Calculated properties

Compound	Space group	expt.	Theory	Heat of formation [eV/atom]
BiBrS	Pnma	formation enthalpy = -0.581 eV per atom (at 298 K, from decomposition pressures)	r²SCAN+rVV10	-0.64
pyrochlore Lu$_{2}$O$_{7}$Ti$_{2}$	Fd$\bar{3}$m	-	r2SCAN	-3.60
Li4(BH4)(NH2)3	I213	-	r2SCAN	-0.51
PbSnI4	P21/m	-	rev-vdW-DF2	-0.54
AlB$_{2}$O$_{12}$P$_{3}$	C2	-	r2SCAN	-2.58
GaNdNi	P$\bar{6}$2m	-	PBE	-0.54
C$_{2}$NiTh	Amm2	-	r2SCAN	-0.32
O-phase AlNbTi$_{2}$	-	-	r2SCAN	-0.30
BiHfKS$_{4}$	Pmma	-	r2SCAN	-1.31
CdCo$_{2}$O$_{6}$Pr	R32	-	r2SCAN	-1.77
CaAl2ThO6	Pmn21	-	r2SCAN	-3.56
As$_{3}$Ca$_{3}$In	Pnma	-	BEEF-vdW	-0.99
Ac$_{2}$AgPt	Pmc2$_{1}$	-	r2SCAN	-0.75
S$_{3}$Y$_{2}$	Pnma	S3Y2 (P21/m): formation enthalpy = -1180 kJ/mol (298 K)	r2SCAN	-2.39
NaLiAuIn	F-43m	-	r2SCAN	-0.38
B$_{6}$HfTi$_{2}$	R$\bar{3}$m	-	PBEsol	-1.09
As$_{2}$CaMo$_{2}$	I4/mmm	-	PBEsol	-0.41
MoAl5	C2/m	-	r2SCAN	-0.13
Fe$_{5}$Rh$_{7}$Sn$_{4}$	I222	-	PBE	-0.24
rocksalt CNb	-	formation enthalpy = -33.6 kcal/mol (NaCl type, 298 K)	PBEsol	-0.62
Au$_{2}$CuKS$_{2}$	P2$_{1}$/m	-	PBEsol	-0.42
Na2TlVO4	I-42m	-	r2SCAN	-2.11
ordered W$_{0.5}$Mo$_{0.5}$Se$_{2}$	P$\bar{6}$m2	-	r2SCAN	-0.68
CrRb$_{2}$Se$_{2}$	Immm	-	r²SCAN+rVV10	-1.10